| formula | symmetry | system | theory | remark | result | experiment |
|---|---|---|---|---|---|---|
| Nb5Ta5Si6 | No. 8 | - | r2SCAN | - | E_f -0.66 eV per atom | - |
| AlCoFe2C | No. 123 | - | r2SCAN | - | average Bader volume per Fe atom 12.2 Å3; average Bader volume per Co atom 12.4 Å3; average Bader volume per Al atom 8.8 Å3; average Bader volume per C atom 8.4 Å3 | - |
| Pt4PdW | No. 47 | - | r2SCAN | - | ε′(633 nm) -9.0; Im(ε) at 633 nm 38 | - |
| Ag2CdGeS4 | Pmn21 | Sb on Ge's site | r2SCAN with HSE06 band edges | - | ZPL energy for hole capture by the 0 charge state 1.15 eV; structural relaxation energy after a defect of charge 0 captures a hole 0.45 eV; average vibrational quantum for hole capture by a center of charge 0 31 meV; lower bound on the HR factor for hole capture at charge 0 14.5; classical nonradiative hole-trapping barrier (defect charge 0 before capture) 0.27 eV; luminescence band maximum for radiative capture of a hole by the defect with charge 0 0.70 eV | - |
| Sr4SeS3 | No. 12 | (31-1)-oriented surface, Sr4SeS3 termination above Sr4SeS3, from the bulk band edges | r2SCAN+rVV10 | - | surface ionization potential 4.79 eV | - |
| NiLiAsO4 | No. 91 | - | r2SCAN+U | - | calculated Eg 3.54 eV | - |
| Ru4Ca3SrO12 | No. 6 | - | r2SCAN | - | main component Vzz of the EFG tensor at Sr -3.82 ×10²¹ V/m²; asymmetry parameter of the electric field gradient at Sr 0.90; Sr quadrupolar coupling magnitude 28.1 MHz; highest nuclear quadrupole resonance frequency of strontium 4.37 MHz | - |
| Cr2Cu2Ca2TeS5 | No. 6 | - | HSEsol | - | calculated Eg 1.28 eV | - |
| KTO | No. 148 | - | DSH | - | calculated minimum direct band gap 8.074 eV | KTaO3 (Pm-3m): smallest direct gap 4.35 eV (single crystal, spectroscopic ellipsometry) |
| Eu6IO12 | R-3 | - | HSE06 | - | calculated band gap in one spin channel 3.89 eV | - |
| C8H14INO2Si | No. 4 | - | r2SCAN+rVV10 | - | E_f -0.33 eV per atom | - |
| Ga3InN4 | No. 156 | point defect C_N, 1b site at (1/3, 2/3, 0.44), chemical potentials set by the host's decomposition phases | r2SCAN with HSE06 band edges | further charges may be stable | defect formation energy at the valence band maximum (q = 0) 3.60 eV; defect formation energy at the valence band maximum (q = -1) 4.06 eV | - |
| PbV2O6 | C2/m | holes | r2SCAN + SOC | - | max. power factor/τ (T = 300 K) 9.3 ×10¹⁰ W/(m K² s); max. power factor/τ (T = 600 K) 15 ×10¹⁰ W/(m K² s); max. power factor/τ (T = 900 K) 19 ×10¹⁰ W/(m K² s) | - |
| glassy GeTeSeS (atomic ratio Ge:Te:Se:S = 18:27:29:26) | - | - | r2SCAN | a learned potential made the glass | low-frequency dielectric constant 11.147 | - |
| Sn3Te2Se | No. 71 | - | r2SCAN+rVV10 | - | elastic stiffness C44 16.4 GPa; elastic stiffness C55 66.2 GPa; elastic stiffness C66 18.4 GPa | - |
| sillimanite (Al2SiO5) | - | evaluated at temperature T = 600 K | r2SCAN | - | median phonon MFP for thermal transport 20 nm; median group speed of heat-conducting phonon modes 4.5 km/s; median τ of heat-carrying phonons 4.0 ps | - |
| antifluorite dimagnesium carbide | - | - | AFQMC | - | cell volume per atom 13.4 Å³/atom | - |
| CoNa3O4 | No. 42 | - | r2SCAN+U | - | electron mass parallel to the a-axis 4.3 m0; me* along c 7.5 m0; electron effective mass along the b axis 47 m0 | - |
| Ru2Y3Ge7 | No. 65 | - | r2SCAN | - | imaginary part of the interband dielectric function at 3 eV 14; imaginary part of the interband dielectric function at 5 eV 9.7 | - |
| AgCaAs | No. 186 | - | r2SCAN + SOC | - | r2SCAN+SOC band gap 0.25 eV | - |
| Cd5Te4Se | P3m1 | - | r2SCAN+rVV10 | - | ρ 5.74 g/cm3; energy relative to competing phases 14 meV per atom; cohesive energy 2.48 eV per atom | - |
| Hg2Mg2Se3Te | P-4m2 | +1.6% biaxial strain in the (100) plane, other dimensions held | r2SCAN | - | calculated minimum direct band gap 0.484 eV | - |
| InHgPTe | No. 160 | constrained to the HgInPSe lattice | HSE06 | - | calculated Eg 0.55 eV | - |
| SnY4SbN | No. 63 | - | r2SCAN+rVV10 | - | electron occupation of the 5s subshell per antimony atom 1.5; EF-referenced center of mass of the occupied Sb 5s partial DOS -10.14 eV; electron occupation of the 5p subshell per antimony atom 3.8; EF-referenced center of mass of the occupied Sb 5p partial DOS -3.34 eV; electron occupation of the 2p subshell per nitrogen atom 4.1; EF-referenced center of mass of the occupied N 2p partial DOS -3.99 eV | - |